First-principles data

DFT (PBE) predicts that Cd2InGaO5 (space group P63/mmc) (+0.8% biaxial strain in the (10-10) plane) has a calculated Eg^dir of 0.230 eV.
GW (G₀W₀@PBE) predicts that zinc-blende BP (space group F-43m) has a calculated Eg^dir of 4.283 eV. Measurements on BP (F-43m) find a smallest direct gap of 4.25 eV (film, photo- and electroreflectance).
HSEsol predicts that barium tetrafluorostannate (space group No. 4) has a calculated Eg^dir of 5.311 eV.
GW (G₀W₀@PBEsol) gives c-boron arsenide ((111) biaxial strain, ε = +1.2%) a calculated Eg^dir of 3.922 eV. Measurements on unstrained BAs (zinc blende, F-43m) find a smallest direct gap of 4.12 eV (300 K, spectroscopic ellipsometry).
DFT (PBEsol) predicts that ilmenite-type magnesium metastannate has a calculated Eg^dir of 2.911 eV.
PBE+D3(BJ) predicts that zinc silicon nitride (space group No. 156) ((0001) biaxial strain, ε = +1%) has a calculated Eg^dir of 0.873 eV.
HSEsol gives a two-dimensional crystal of MoTe₄W (space group No. 8) (number of layers: 2) a calculated Eg^dir of 1.385 eV.
HSEsol gives vacancy-ordered double perovskite cesium tellurium iodide (under 2 GPa) a calculated Eg^dir of 2.081 eV.